LiPd (Cmmm) by r2SCAN meta-GGA => formation energy per atom -0.39 eV/atom
NbWReS6 (Cm), sheet, 1-layer slab by MACE-MPA-0+D3(BJ) (machine-learned potential) => cleavage energy 0.61 J/m^2
AcH3 (Fm-3m) by r2SCAN meta-GGA => total magnetic moment per atom 0.00 μ_B/atom
Y4Se5 (I4/m) by r2SCAN, for the best-conducting or the mean polarisation => lowest plasmon energy for the most conductive or the average polarisation 1.79 eV
MnS (P-3m1) by DFT (PBE) => total magnetic moment per atom 0.00 μ_B/atom
Na4Fe5O10 (P-1) by r2SCAN+U (remark: the magnetic order is undecided) => maximum atomic magnetic moment μ_max 3.96 μ_B, magnetization 0.22 T, E(lowest non-FM order) − E(FM) -3.2 meV per magnetic atom
Cs2ZnGeS4 (C2) by r2SCAN+rVV10 => atomic volume 30.0 Å^3/atom
Tl2BaW2O8 (R-3m) by HSE06 hybrid DFT => computed minimum vertical gap between the valence and conduction bands 5.24 eV
diamond-cubic Ge (Fd-3m) by DFT (PBE) => Hill-averaged shear modulus G_H 43.81 GPa, E_Hill 105.9 GPa, elastic stiffness c11 104.6 GPa, elastic stiffness c12 38.67 GPa, elastic stiffness c44 53.03 GPa [measured: shear modulus 56.4 GPa (treated as isotropic solid), Young's modulus 131.6 GPa (isotropic aggregate from single-crystal elastic data), C11 128.9 GPa (single crystal, 298 K), C12 48.3 GPa (single crystal, 298 K, adiabatic), C44 67.1 GPa (at room temperature, by ultrasonic waves, on a single crystal)]
RbLi2AlF6 (Immm) by r2SCAN meta-GGA => mass density 3.12 g/cm3, cohesive energy (E_coh) 4.72 eV/atom
YIrGa (Pnma) by DFT (PBE) => atomic volume 19.3 Å^3/atom
KBe4SiAs2 (P4/mmm) by r2SCAN meta-GGA => total magnetic moment per atom 0.00 μ_B/atom
ordered Hf0.5Ti0.5N (R3m) by DFT (PBEsol) => room-temperature resistivity 22.7 μΩ cm
L12 Fe3Al (Pm-3m) by r2SCAN meta-GGA => mass density 6.68 g/cm3, cohesive energy (E_coh) 4.57 eV/atom, density of states at the Fermi level 0.38 per eV per atom [measured: Fe3Al (Fm-3m): density 6.7 g/cm³]
ordered In0.25Ga0.75N (Pmn21) by HSE06 hybrid DFT => computed minimum vertical gap between the valence and conduction bands 2.38 eV, mass density 6.42 g/cm3, decomposition energy ΔE_d (compound minus competing phases) 37 meV/atom [measured: In0.25Ga0.75N (alloy, P63mc): band gap 2.55 eV (film, 105 nm, 295 K, optical transmission)]
ordered Ti0.5Hf0.5C (I41/amd) by PET-OMAD-S (machine-learned potential) (remark: without LO-TO splitting) => ω_max(Γ) 633 cm^-1